{"formula": "MgNiH₄", "sg": "I4/mcm", "xc": "DFT-r2SCAN", "density ρ [g/cm^3]": 3.17, "decomposition energy (negative if stable) [meV/atom]": 166, "cohesive energy per atom [eV per atom]": 2.64}
{"formula": "CoNiSi", "sg": "C2/m", "case": "NSP calculation", "xc": "DFT-r2SCAN", "density ρ [g/cm^3]": 7.75, "cohesive energy per atom [eV per atom]": 5.02, "D(E_F) [per eV per atom]": 0.639}
{"formula": "vacancy-ordered double perovskite cesium tellurium bromide", "sg": "Fm3̄m", "xc": "DFT-HSE06", "density ρ [g/cm^3]": 4.107, "avg. NN distance r_NN [Å]": 2.985, "lattice parameter a [Å]": 11.22, "mean distance between the Br site and its first-shell neighbors [Å]": 2.704, "experimental value": "a = 10.869 Å (powder, synchrotron X-ray diffraction)"}
{"formula": "Pb3Nb2O8", "sg": "R-3m", "xc": "DFT-HSE06", "density ρ [g/cm^3]": 7.323, "avg. NN distance r_NN [Å]": 1.983, "lattice parameter a [Å]": 6.058, "c-axis length [Å]": 20.02, "Pb–neighbour distance averaged over the 4 closest atoms [Å]": 2.524}